rock-salt TiN (Fm-3m): calculated and measured properties

Resistivity at 300 K: calculated: phonons alone in r2SCAN, at 300 K 16.48 μΩ cm; DFT-r2SCAN 16.85 μΩ cm; DFT-PBEsol 14.17 μΩ cm | experiment: 22 μΩ cm (NaCl type); 25 μΩ cm (face-centred cubic, 298 K); 21.7 μΩ cm (fcc, 293 K)
Superconducting temperature: calculated: r2SCAN, by McMillan's formula 12 K; anisotropic Eliashberg theory in PBEsol 9.1 K; isotropic Eliashberg theory in PBEsol 8.6 K; isotropic Eliashberg theory in r2SCAN 11.6 K; r2SCAN, by Allen and Dynes formula 13 K; DFT-r2SCAN 12 K; anisotropic Eliashberg theory in r2SCAN 12.1 K | experiment: 5.49 K; 5.6 K (rock-salt (B1)); 4.8 K (fcc)
Debye temperature: calculated: DFT-PBE 914.8 K; optPBE-vdW 906.5 K; PET-OMat-S (machine-learned potential) 834.1 K; DFT (LDA) 970.4 K; LAK 921.6 K; PET-MAD-S 1.6 (machine-learned potential) 831.2 K; PBE0 962 K; DFT-PBEsol 945.1 K; DFT-r2SCAN 947.4 K; HSEsol 988 K; optB86b-vdW 933 K; DFT-HSE06 967 K; optB88-vdW 922 K; AM05 945.3 K | experiment: 636 K (B1, calorimetric, computed per mole of metal atoms only, low-temperature specific heat); 650 K
Volume: calculated: DFT-PBE 9.591 Å³/atom; vdW-DF-C09 9.405 Å³/atom; PBE0 9.3 Å³/atom; r2SCAN+D4 9.39 Å³/atom; DFT-r2SCAN 9.523 Å³/atom; MS2 9.486 Å³/atom; vdW-DF2 10.12 Å³/atom; DFT-HSE06 9.306 Å³/atom; LAK 9.782 Å³/atom; DFT (LDA) 9.099 Å³/atom; SCAN+rVV10 9.456 Å³/atom; PBE+rVV10L 9.522 Å³/atom; DFT-PBEsol 9.302 Å³/atom; PBE+D3 9.3 Å³/atom | experiment: 9.51 Å³/atom (diffraction); 9.49 Å³/atom (diffraction)
Shear modulus: calculated: AM05 198.8 GPa; DFT-PBE 186.3 GPa; PET-OMat-S (machine-learned potential) 153.3 GPa; DFT (LDA) 213.2 GPa; DFT-PBEsol 200.7 GPa; SevenNet-0 (machine-learned potential) 144.3 GPa; DFT-HSE06 210 GPa; OFR2 200 GPa; DFT-r2SCAN 202 GPa; PW91 188.1 GPa; rVV10 179.9 GPa; PBE0 208 GPa; PET-OMAD-S (machine-learned potential) 166.3 GPa; vdW-DF3-opt2 198 GPa | experiment: 192 GPa (cubic); 210 GPa (polycrystal, 298 K)
Bulk modulus: calculated: DFT-PBEsol 301.6 GPa; DFT-HSE06 314 GPa; PET-MAD, Reuss's bound at 300 K, on a structure that the potential relaxed and DFT didn't 241 GPa; BEEF-vdW 274 GPa; DFT-r2SCAN 297 GPa; PET-OMAD, Reuss's bound at 300 K, on a structure that the potential relaxed and DFT didn't 264 GPa; r2SCAN, Reuss's bound at 300 K 284 GPa; PBE0 316 GPa; optPBE-vdW 273.4 GPa; rSCAN 311.7 GPa; GFN1-xTB (tight binding) 235.7 GPa; PBE+D3 298 GPa; DFT-PBE 278.4 GPa; CHGNet 0.3.0 (machine-learned potential) 251.9 GPa | experiment: 288 GPa (rock salt (B1)); 325 GPa (cubic)
Density: calculated: r2SCANh 5.47 g/cm³; vdW-DF3-opt2 5.46 g/cm³; DFT-PBEsol 5.529 g/cm³; DFT-PBE 5.362 g/cm³; MS2 5.45 g/cm³; DFT (LDA) 5.641 g/cm³; r2SCAN+rVV10 5.45 g/cm³; DFT-r2SCAN 5.42 g/cm³; revTPSS 5.43 g/cm³; optB86b-vdW 5.45 g/cm³ | experiment: 5.39 g/cm³
Formation energy: calculated: PW91 -1.801 eV/atom; DFT-PBE -1.74 eV/atom; PBE0 -1.811 eV/atom; DFT (LDA) -2.191 eV/atom; DFT-r2SCAN -1.951 eV/atom; DFT-PBEsol -1.955 eV/atom; r2SCANh -1.955 eV/atom; vdW-DF3-opt2 -1.966 eV/atom; HSEsol -1.986 eV/atom; PET-MAD (a learned potential that was trained on r2SCAN), at its own relaxed structure and not DFT's -1.963 eV/atom; optB86b-vdW -1.954 eV/atom; SevenNet-0 (machine-learned potential) -1.796 eV/atom; MS-B86bl -1.641 eV/atom; DFT-HSE06 -1.833 eV/atom | experiment: -336 kJ/mol, or -1.74 eV/atom (formation enthalpy, NaCl type, 298 K); -332.2 kJ/mol, or -1.722 eV/atom (formation enthalpy, rock-salt, 298 K); -338 kJ/mol, or -1.752 eV/atom (formation enthalpy, fcc)
Plasma energy: calculated: PW91 7.62 eV; DFT-PBEsol 7.917 eV; rev-vdW-DF2 7.676 eV; r2SCAN, from the Fermi surface 7.86 eV; AM05 7.875 eV; r2SCAN+D3(BJ) 7.963 eV; DFT-PBE 7.655 eV; DFT-r2SCAN 7.861 eV; DFT (LDA) 8.007 eV; rSCAN 7.868 eV; r2SCAN, from the optical spectrum 7.85 eV; RPBE 7.488 eV; MS-PBEl 7.878 eV; optPBE-vdW 7.504 eV | experiment: 7 eV
Entropy at 300 K: calculated: DFT (LDA) 28.22 J/(K mol TiN); PET-OMAD-S (machine-learned potential) 30.28 J/(K mol TiN); DFT-r2SCAN 29.98 J/(K mol TiN); DFT-PBEsol 29.4 J/(K mol TiN) | experiment: 30.3 J/(mol K) (standard entropy, cubic, 298 K); 7.24 cal/(mol K) (standard entropy, 298 K, nonstoichiometric compound); 30 J/(mol K) (standard entropy, cubic, 298 K)